DFT results

- Mo5S7SeTe2 (Cm, No. 8), two-dimensional crystal, 1-layer slab: HSE06+D3(BJ) (remark: doubtful) surface electron affinity 3.99 eV
- full-Heusler Co2MnSn: DFT (r2SCAN) volume 13.2 Å³ per atom; vs lab value: volume = 13.57 Å³/atom (diffraction)
- Ta3VC2As2 (P3m1): DFT (r2SCAN) elastic constant (C11) 363 GPa, elastic constant (C12) 124 GPa, elastic constant (C13) 165 GPa, elastic constant (C33) 391 GPa, elastic constant (C44) 178 GPa, elastic constant (C14) 7.1 GPa
- Y2NiRh4P3 (P-4m2, No. 115): DFT (r2SCAN) density 7.82 g/cm³
- V3Ni12Al (P-6m2, No. 187): r²SCAN + SOC spin magnetisation 0.10 T
- HoAsS (Pnma, No. 62), T = 600 K: DFT (r2SCAN) (remark: metallic, and in good metals electrons carry most of the heat; the lattice part leaves out scattering by electrons, so may be too high) lattice thermal conductivity within one 100 nm grain (a) 1.5 W/(m K), lattice thermal conductivity within one 100 nm grain (b) 4.5 W/(m K), lattice thermal conductivity within one 100 nm grain (c) 4.1 W/(m K)
- Ca5CuGa4 (P4/mmm): DFT (r2SCAN) permittivity at 633 nm (ε1) -9.9, permittivity at 633 nm (ε2) 9.4
- gamma-PbGe4O9: DFT (r2SCAN) powder d 0.86 pm/V, largest d with pump and harmonic polarised alike 1.20 pm/V, Miller ratio 0.044 pm/V
- SrInSn (P-6m2, No. 187): DFT (r2SCAN) mean Bader charge (Sr) 1.38 e, mean Bader charge (In) -0.49 e, mean Bader charge (Sn) -0.89 e
- In4GaAsSb4 (R3m, No. 160), at 6 gigapascals: DFT-PBEsol volume 29.0 Å³ per atom
- Ti (P6/mmm): DFT (r2SCAN) rms displacement along one axis at 298 K (Ti) 0.077 Å
- Ba2EuSb2 (P-3m1, No. 164): hybrid DFT (HSE06) volume 42.5 Å³ per atom
- HfPt2S2Se4 (P3m1): HSE06+D3 computed smallest direct gap 1.556 eV
- MoRhIr4 (Cmmm): DFT (r2SCAN) colour CIELAB (L*) 88, colour CIELAB (a*) 0.00, colour CIELAB (b*) 1, colour CIELAB (C*) 1
- NiAl2O4 (P4122), (110) surface, ending in half a plane of Al over Ni2Al2O6, from the bulk band edges: hybrid DFT (HSE06) surface ionization energy 6.51 eV
- NaCl(110) [Fm-3m]/SrUO4(11-20) [R-3m] interface: r²SCAN+rVV10 with HSE06 band edges valence offset (film less substrate) 0.267 eV, conduction offset (film less substrate) 3.59 eV
- AgRhF4 (C2/c): DFT (r2SCAN) nearest neighbours (Rh–F) 1.94 Å, nearest neighbours (Ag–F) 2.28 Å
- Ag4Ta2AsPO12 (P1): DFT-PBEsol transverse speed of sound in a polycrystal 1.887 km/s, elastic Debye temperature 262.0 K
- Ag2AuZn (P4/mmm, No. 123): DFT (r2SCAN) states at the Fermi level 0.28 per eV per atom
- Nd5Ir2O12 (C2/m, No. 12): DFT (r2SCAN) elongation of the equilibrium shape 1.13, flatness of the equilibrium shape 1.23, share of the equilibrium shape on its main form of face 46 %, mean surface energy of the equilibrium shape 1.12 J/m², formation energy of a 5 nm particle -2.621 eV per atom, sphericity of the equilibrium shape 0.88
- Li2CuO2 (Immm, No. 71): DFT (r2SCAN) isochoric specific heat at 298 K 0.837 J/(g K)
- TiRuNiAl (F-43m), on the lattice of TiFeNiAl: DFT (r2SCAN) lowest optical phonon at the zone centre (negative if imaginary) 229.9 cm⁻¹
- Ca5MnCl12 (C2/m), (001) surface: r²SCAN+U+rVV10 surface energy 0.09 J/m²
- Y2HfNiCu2Al3 (Amm2): DFT (r2SCAN) absorption of a small sphere in water (400 to 700 nm) 16 μm²/μm³, absorption of a small sphere in water (700 to 1350 nm) 6.3 μm²/μm³